Computed values

* rocksalt TiC, pressure: 3 GPa: r2SCAN meta-GGA calculated bandgap energy 0.0 eV
* LuAuSi (F-43m, no. 216): r2SCAN meta-GGA calculated bandgap energy 0.3 eV
* Cs3BrI2 (C2/m, no. 12), pressure: 6 GPa: PBE0@PBE calculated bandgap energy 5.3 eV
* GaOs2O6 (P21/c, no. 14): r2SCAN meta-GGA calculated bandgap energy 0.0 eV
* Sr2Ca (Pnma, no. 62): HSE06 hybrid DFT calculated bandgap energy 0.0 eV
* elpasolite Cs2NaLuF6: HSE06 hybrid DFT calculated bandgap energy 9.0 eV
* WCr3N4 (P-6m2): DFT (PBE) (remark: doubtful) calculated bandgap energy 0.0 eV
* Cs3BP2 (C2/c): r2SCAN meta-GGA calculated bandgap energy 2.1 eV
* MgZnTe2 (P-4m2, no. 115): WC calculated bandgap energy 1.5 eV
* GaAlN2 (R3m, no. 160), -0.5% uniaxial deformation along [1-100]: DFT (PBEsol) calculated bandgap energy 2.6 eV
* Sm4O4Se3 (Amm2): HSE06 hybrid DFT (remark: 4f levels left out) calculated bandgap energy 2.1 eV [measured: optical gap = 1.9 eV (roughly, at an unstated temperature, by diffuse reflectance)]
* BaMg2Si2 (I4/mmm): r2SCAN meta-GGA calculated bandgap energy 0.0 eV
* HgAl2Te4 (I-4): HSE06@PBE calculated bandgap energy 1.9 eV
* MgTi2NbN5 (Cm, no. 8): HSE06 hybrid DFT calculated bandgap energy 2.4 eV
* BaAlGeH (P3m1): revPBE calculated bandgap energy 0.8 eV
* Li3TaO4 (C2/c, no. 15): HSE06 hybrid DFT calculated bandgap energy 6.2 eV [measured: Li3TaO4 (alloy, Fm-3m): band gap = 4.65 eV]
* Li2HfN2 (P-3m1, no. 164), start: r²SCAN: GW (G0W0 from r2SCAN) calculated bandgap energy 3.2 eV
* LiCrHfO4 (Imma, no. 74): HSE06 hybrid DFT calculated bandgap energy 4.7 eV
* CoNiB2 (Amm2): DFT-LDA calculated bandgap energy 0.0 eV
* layered alpha-LiAlO2: GW (G0W0 from PBE) calculated bandgap energy 9.3 eV
* Sr2PdTiO6 (C2/m, no. 12): HSE06 hybrid DFT calculated bandgap energy 2.3 eV
* K3SbS4 (I-43m, no. 217): DD-RSH-CAM with spin-orbit coupling calculated bandgap energy 4.6 eV
* MnFe2 (P-3m1), -4.5% biaxial strain in the (0001) plane, other dimensions held: DFT (PBEsol) calculated bandgap energy 0.0 eV
* KAu4Si (Cmcm): r2SCAN meta-GGA calculated bandgap energy 0.0 eV
* zinc-blende AlAs (F-43m), -3.6% uniaxial strain along [110]: HSE06 hybrid DFT calculated bandgap energy 1.8 eV [measured: unstrained AlAs (cubic, F-43m): band gap = 2.16 eV (indirect)]
* rocksalt BaO: WC calculated bandgap energy 1.8 eV [measured: band gap = 4.0 eV (rocksalt)]
* ZnTe (F-43m, no. 216), +1% uniaxial deformation along [111]: HSE06@PBE calculated bandgap energy 2.1 eV [measured: unstrained ZnTe (sphalerite, F-43m): band gap = 2.2 eV]
* MgTi(BO3)2 (R-3, no. 148): r2SCAN meta-GGA calculated bandgap energy 3.4 eV
* β-GaN: HSE06@PBE calculated bandgap energy 3.0 eV [measured: band gap = 3.27 eV (sphalerite)]
* Sc2Ni6Be11 (R-3m, no. 166): r2SCAN meta-GGA calculated bandgap energy 0.0 eV
* wurtzite AlN, (0001) plane strained biaxially by +2%, remaining dimensions unchanged: GW (G0W0 from PBE) calculated bandgap energy 5.3 eV [measured: unstrained AlN (P63mc): band gap = 6.1 eV]
* wurtzite LiBr, -4.5% uniaxial deformation along [1-100]: GW (G0W0 from PBE) calculated bandgap energy 7.3 eV [measured: unstrained LiBr (Fm-3m): band gap = 7.9 eV]